Compound  Space group  System  Theory  V/N [A^3/atom]  experiment
HfTi5Zr2O2  I4/mmm, tetragonal  -  MACE-MPA-0 (machine-learned potential)  15.8  -
wurtzite cadmium telluride  -  -  r2SCAN meta-GGA  35.3  CdTe (F-43m): volume = 34.01 Å³/atom (diffraction)
B19 TiPt  -  +1% biaxial strain in the (001) plane  r²SCAN+SOC  15.6  unstrained TiPt (Pm-3m): volume = 16.26 Å³/atom (diffraction)
CuAu4Ga  Cmmm, orthorhombic  -  r2SCAN meta-GGA  16.1  -